## V₆FeRu [Pm3̄]
DFT (r2SCAN) results
compression modulus: 207 GPa

## Ge₄Si₅C₃ [Cm], under 4 GPa pressure
DFT (r2SCAN) results
remark: doubtful
minimum first-shell distance around Ge: 1.825 Å
maximum first-shell bond length around germanium: 2.846 Å

## Na2LuF6 [P1]
DFT (r2SCAN) results
d_NN(F–F): 2.04 Å
shortest Lu–F bond length: 2.17 Å
shortest Na–F bond length: 2.26 Å

## TiV₄W [F4̄3m], (001) in-plane biaxial strain of +1%
DFT (PBEsol) results
remark: without LO-TO splitting
highest phonon wavenumber at q = 0 (without LO–TO splitting): 395 cm^-1

## Li4SnS4 [Pnma], 119Sn Mössbauer spectrum
DFT (r2SCAN) results
isomeric shift of Sn referred to CaSnO₃ or SnO₂: 1.25 mm/s
electric quadrupole splitting at the tin nucleus: -0.38 mm/s
electric field gradient V_zz at Sn: 4.51 ×10²¹ V/m²
tin electric field gradient (EFG) asymmetry parameter: 0.17

## C₁₂H₁₄CdCl₄N₂ [P2₁/c]
r2SCAN+rVV10 shifted to the HSE06 gap results
n (E ∥ b, λ = 589 nm): 1.75
index of refraction at 589 nm almost perpendicular to the ab-plane: 1.78
index of refraction at 589 nm along a principal axis tilted 10° from a: 2.03

## Cs₂SrCu₂H₆ [R3̄m]
DFT (r2SCAN) results
E above hull: 98 meV per atom
cohesive energy (E_coh): 2.50 eV per atom
ρ_calc: 3.82 g/cm^3

## In₂Ga₂AsSb₂P [Pm]
DFT (r2SCAN) results
average distance d_avg from Sb to the 4 nearest atoms: 2.716 Å
average distance d_avg from P to the 4 nearest atoms: 2.519 Å

## Rb₂KYBr₆ [P2₁/c]
r2SCAN+rVV10 results
E above hull: 9 meV per atom
cohesive energy (E_coh): 3.67 eV per atom
ρ_calc: 3.54 g/cm^3

## NaLuS₂ (sodium lutetium sulfide) [R3̄m]
an estimate of Ce³⁺'s light (PBEsol ΔSCF and a learned potential's force constants) results
predicted Stokes shift ΔS of the Ce³⁺ activator: 0.18 eV
estimated FWHM of each of the two Ce³⁺ emission bands at 300 K: 171 meV

## ZrIr₂Co [P4/mmm], (100) in-plane biaxial strain of -1.2%
DFT (r2SCAN) results
density of states within about 0.2 eV of the Fermi energy: 0.790 states/eV per atom
average Fermi velocity: 4.215 10⁵ m/s
strain energy: 5.833 meV per atom
avg. in-plane stress (+ = tension): -5.400 GPa

## Mo₅O₁₄ [P2/m]
r2SCAN+U results
maximum atomic magnetic moment μ_max: 1.21 μ_B
μ_0M_s: 0.00 T
energy change from FM to the most stable non-FM ordering: -32 meV per magnetic atom

## CrRh₂Ir [P4/mmm]
DFT (r2SCAN) results
ε_2 at 0.5 eV excluding the intraband (Drude) term: 143
ε_2 at 0.75 eV excluding the intraband (Drude) term: 104
ε_2 at 1 eV excluding the intraband (Drude) term: 69
ε_2 at 1.25 eV excluding the intraband (Drude) term: 50
ε_2 at 1.5 eV excluding the intraband (Drude) term: 42
ε_2 at 2 eV excluding the intraband (Drude) term: 30

## Immm Na₂PtO₂(011)/P6₃mc beryllium oxide (101̄0) interface
r2SCAN+rVV10 with HSE06 band edges results
valence-band edge of Na₂PtO₂ above that of BeO: 3.57 eV
conduction-band edge of Na₂PtO₂ above that of BeO: -2.83 eV

## Ca₂RuOsO₆ [P2₁/m]
hybrid DFT (HSE06) results
calculated band gap: 0.3 eV

## Cu7Sn6Bi3 [R-3m]
r2SCAN+rVV10 results
heat of formation: 0.0 eV per atom